Simulation summary

## WSi$_{2}$Ru (Fm-3m)
PBEsol results
wavenumber of the lowest-lying optical phonon at the Brillouin zone centre (negative if imaginary): 115.6 cm-1

## BaUO$_{4}$ (R-3m)
r²SCAN+rVV10 results
cell volume per atom: 14.8 Å^3/atom

## Na4BaS2I2 (P4/mmm)
PET-OMat-S (machine-learned potential) results
bulk modulus B$_{0}$: 18 GPa

## YFeI (P-3m1)
r²SCAN+rVV10 results
mass density: 5.71 g cm⁻³
signed distance to the hull of all other phases (positive above): 78 meV atom⁻¹
cohesive energy E$_{c}$: 4.27 eV per atom
DOS at the Fermi level: 0.35 per eV per atom

## zinc-blende BP (F-43m)
r2SCAN results
static dielectric constant κ: 8.8
experiment: static permittivity 11 (zincblende, 300 K)

## rutile GeO$_{2}$ (P4$_{2}$/mnm)
LAK results
calculated direct band gap: 2.367 eV
experiment: optical gap 5.35 eV (rutile, direct-allowed transition)

## YSc3Cu2 (P4/mmm)
r2SCAN results
mass density: 4.65 g cm⁻³
signed distance to the hull of all other phases (positive above): 66 meV atom⁻¹
cohesive energy E$_{c}$: 4.13 eV per atom
DOS at the Fermi level: 1.03 per eV per atom

## Rb$_{3}$AuSn$_{4}$ (Pmmn)
HSE06 results
HSE06 bulk modulus: 15 GPa
elastic shear modulus μ at the HSE06 level: 8 GPa
HSE06 Young's modulus: 20 GPa

## ordered Ge$_{0.5}$Si$_{0.5}$Cl$_{2}$ (Amm2)
r²SCAN+rVV10 results
formation energy: -1.04 eV per atom

## Nb$_{3}$Ag (Pm-3m), on the lattice of W3Ag
r2SCAN results
average DOS within approximately ±0.2 eV of the Fermi level: 1.088 states/eV per atom
average v$_{F}$: 4.479 10⁵ m/s
Drude plasma energy ħω_p averaged over directions: 7.101 eV
(ρλ)_avg over directions: 5.473 10⁻¹⁶ Ω m²

## BeCr$_{6}$GeO$_{12}$ (R3c)
r²SCAN+U results
mass density: 5.15 g cm⁻³
signed distance to the hull of all other phases (positive above): 58 meV atom⁻¹

## Zr2N2S (P-3m1), gap: own, wavelength: 589, thickness: 500
r²SCAN with independent particles and r²SCAN's gap, where absorption reaches 1 per μm results
remark: by direct transitions alone, 1.40 eV above the indirect gap
threshold energy hν for an absorption coefficient of 1 per micron: 2.30 eV

## CoO(OH) (Cm)
r²SCAN+U results
cell volume per atom: 7.1 Å^3/atom
experiment: CoO(OH) (P63/mmc): volume 7.77 Å³/atom (diffraction)

## CaScGeH (P3m1), on the lattice of CaGaGeH
HSE06 results
calculated energy gap: 1.11 eV

## MgCuZnO$_{3}$ (P3m1)
PBEsol results
wavenumber of the lowest-lying optical phonon at the Brillouin zone centre (negative if imaginary): 72.94 cm-1

## wurtzite AlN
r2SCAN results
total magnetic moment per atom: 0.00 μB per atom

## SrCu (P6/mmm)
r2SCAN results
total magnetic moment per atom: 0.00 μB per atom

## RaAl$_{2}$Ge$_{2}$ (P4/nmm)
r2SCAN results
formation energy: -0.29 eV per atom

## SrPb (Cmcm)
PBE results
mass density: 6.54 g cm⁻³
signed distance to the hull of all other phases (positive above): -50 meV atom⁻¹
cohesive energy E$_{c}$: 2.83 eV per atom
DOS at the Fermi level: 0.44 per eV per atom

## Ho$_{2}$SeS$_{2}$ (Immm)
r²SCAN+rVV10 results
mass density: 5.89 g cm⁻³
signed distance to the hull of all other phases (positive above): 8 meV atom⁻¹

## wurtzite CdTe (P63mc), +0.5% biaxial strain in the (0001) plane
SevenNet-0 (machine-learned potential) results
cell volume per atom: 36.6 Å^3/atom
experiment: unstrained CdTe (F-43m): volume 34.01 Å³/atom (diffraction)

## K$_{3}$LiSiO$_{4}$ (C2)
r2SCAN results
total magnetic moment per atom: 0.00 μB per atom

## LuFe$_{4}$Ge$_{2}$ (Pnnm)
r2SCAN results
formation energy: -0.28 eV per atom

## Cs$_{2}$TlScF$_{6}$ (Fm-3m)
r²SCAN+rVV10 results
formation energy: -3.38 eV per atom